Simulation summary

compound & symmetry & case & theory & remark & result & observed \\
\hline
Pd(111) on YPO4(100) (zircon structure) & - & - & r²SCAN+rVV10 & this method failed a lab check: a work of adhesion's change between two substrates & separation work 0.84 J m⁻²; work of adhesion W_ad (at most 2γ_metal) 0.84 J m⁻²; angle of contact 124 degrees & - \\
NpZnCsTe3 & #63 & - & r²SCAN+rVV10 & - & magnetization 0.21 T & - \\
Sr6SeS5 & #12 & N replacing S (NS), 4h position, fractional coordinates 0, 0.17, 0.5, optimal growth conditions for forming this defect & r²SCAN+rVV10 with HSE06 band edges & - & defect formation energy with E_F halfway between the VBM and CBM 1.41 eV & - \\
BAs & #216 & Co_i diffusion, zinc-blende, q = +1, unpaired electrons: 2 & HSE06 hybrid DFT & - & migration barrier for 3D percolation 1.99 eV & - \\
NiW2O7 & P21 & - & r²SCAN+U+rVV10 & - & volume 11.1 Å^3/atom & - \\
PtZrHfS6 & #156 & - & BEEF-vdW & - & electron effective mass m* 0.71 m₀ & - \\
W2SrSi2C & #123 & - & LAK & - & near-Fermi-level density of states (DOS, window half-width ≈ 0.2 eV) 0.386 states/eV per atom & - \\
Ge2As2Te5 & #164 & - & HSE06 + SOC & - & intrinsic Seebeck coefficient along the a axis at room temperature -117 uV/K; intrinsic Seebeck coefficient along the a axis at 600 K -73 uV/K; intrinsic Seebeck coefficient along the a axis at 900 K -72 uV/K; Seebeck tensor component S_cc at room temperature without doping 529 uV/K; Seebeck tensor component S_cc at 600 K without doping 248 uV/K; Seebeck tensor component S_cc at 900 K without doping 109 uV/K & - \\
MnKCs2F6 & #139 & - & r²SCAN+U & - & vibrational free energy at 50 K 36 meV/atom; vibrational free energy at 100 K 32 meV/atom; vibrational free energy at 200 K 12 meV/atom; vibrational free energy at 298 K -19 meV/atom; vibrational free energy at 600 K -152 meV/atom; vibrational free energy at 1000 K -388 meV/atom & - \\
chalcopyrite AlAgS2 & - & under 3 GPa & DFT-LDA & - & volume 19.4 Å^3/atom & AlAgS2 (I-42d) at ambient pressure: volume = 20.80 Å³/atom (diffraction) \\
Cd4OS3 (110) surface & #121 & - & r2SCAN meta-GGA & - & surface formation energy 0.52 J m⁻² & - \\
Y4NiSn8 & Pmm2 & - & r2SCAN meta-GGA & - & elastic stiffness constant C11 118 GPa; elastic stiffness constant C12 47.1 GPa; elastic stiffness constant C13 45.7 GPa; elastic stiffness constant C22 134 GPa; elastic stiffness constant C23 40.9 GPa; elastic stiffness constant C33 93.7 GPa & - \\
Ag2MgTe2 & R-3m & - & HSE06+D3 & - & magnetic moment per atom 0.00 μ_B/atom & - \\
Cmcm TiSi2(010) on I4/mmm SrO2(001) & - & - & r²SCAN+rVV10 & - & minimum distance across the interface d_min 1.67 Å; interface dipole -1.40 eV & - \\
BaZrN2 & P4/nmm & - & r²SCAN with HSE06 band edges & - & p-type limit of E_F − E_V 0.42 eV; n-type doping limit below the CBM -1.04 eV & - \\
CsHg2S2Br & Pmmn & - & r²SCAN+rVV10 & - & formation energy relative to the convex hull 80 meV/atom; cohesive energy of the solid 2.42 eV/atom; mass density 6.11 g/cm³; formation energy with SOC -0.774 eV/atom & - \\